At the r²SCAN level, LaCo<sub>6</sub>Si<sub>4</sub> in P-6m2, No. 187 shows a mean Bader charge (La) of 1.41 e, a mean Bader charge (Co) of -0.29 e and a mean Bader charge (Si) of 0.09 e.
According to r²SCAN, Zr<sub>3</sub>GaN in Cmcm, No. 63 has a root mean square Fermi speed of 0.43 ×10⁶ m/s, a coupling weighted logarithmic mean phonon energy of 21 meV, a coupling weighted root mean square phonon energy of 26 meV, a lambda times mean square phonon energy of 270 meV², a phonon energy below which half of lambda lies of 20 meV and a highest phonon energy of 64 meV.
At the PET-OMat-S (machine-learned potential) level, Li4CuNCl2 in Immm shows a lowest optical phonon at the zone centre (negative if imaginary) of 94.29 cm⁻¹.
Measurements on unstrained SnSe2 (P-3m1) find a thermal conductivity of 6.9 W/(m K) (single crystal, in the basal plane, 300 K, laser flash) and a thermal conductivity of 0.9 W/(m K) (single crystal, along c, 300 K, laser flash). At the r²SCAN+D3(BJ) level, CdI2-type stannic selenide (uniaxial strain ε = +2% along [0001]) shows a lowest optical phonon at the zone centre (negative if imaginary) of 120.2 cm⁻¹, a mean lattice thermal conductivity at 300 K of 6.936 W/(m K), a lattice thermal conductivity across the c axis at 300 K of 9.844 W/(m K), a lattice thermal conductivity along the c axis at 300 K of 1.121 W/(m K) and a mean lattice thermal conductivity at 300 K with a single isotope of each element of 7.063 W/(m K).
According to MS2, BaMgGa<sub>2</sub>Al in I-4m2, No. 119 has a density of states within about 0.2 eV of the Fermi level of 0.355 states/eV per atom.
At the r²SCAN level, the (10-1) surface of Ta6O in C2/c shows a work function of 3.60 eV.
When K2Si2O5 (Cc) is measured, the volume is 15.15 Å³/atom (150 K, diffraction). At the PET-OMat (a learned potential that was trained on PBE), at its own relaxed structure and not DFT's level, K2Si2O5 in Cc shows a volume of 16.1 Å³ per atom.
According to rev-vdW-DF2, TaNbPt<sub>2</sub>Pd<sub>8</sub> in C2/m, No. 12 has a volume of 15.4 Å³ per atom.